Calculated properties

1. monoclinic Cu₂(HF)₂(HF₂)F₂ (C2/c): r2SCAN+SOC orbital contribution to the Cu magnetic moment with spins oriented along [1 0 0.91] 0.034 μB, μ_orb of Cu (spins ∥ b) 0.039 μB
2. monoclinic Rb₂MnU₂Se₆ (C2/m): r2SCAN+rVV10 formation energy -1.4 eV per atom
3. KPbBi (P63mc), (11-20) surface, 9.3 Å film: r2SCAN work function Φ 2.2 eV
4. tetragonal Y₂Pt₄Zn₃Ga (P4̄m2): r2SCAN resistivity–mean free path product along the worst axis 18.0 ×10⁻¹⁶ Ω m²
5. rhombohedral BaTiO₃, -0.8% biaxial strain in the (11-20) plane: LDA volume per atom 12 Å3/atom; vs lab value: unstrained BaTiO3 (R3m): volume = 12.83 Å³/atom (diffraction)
6. tetragonal HfZrSi₂O₈ (I4̄m2), at 300 K: r2SCAN frequency at 50% cumulative lattice thermal conductivity for 100 nm grains 110 cm^-1, frequency at 90% cumulative lattice thermal conductivity for 100 nm grains 330 cm^-1
7. monoclinic MgZr₄O₉ (C2/m), at 600 K: r2SCAN cubic-to-harmonic force ratio in percent at classical thermal displacements 18, four-phonon percentage of the total scattering rate of heat-carrying phonons 9, tunnelling contribution as a percentage of thermal conductivity 29
8. hexagonal YbCu₂ (P6₃/mmc): r2SCAN reflectance at 450 nm 53 %, reflectance at 550 nm 58 %, reflectance at 633 nm 66 %, reflectance at 650 nm 67 %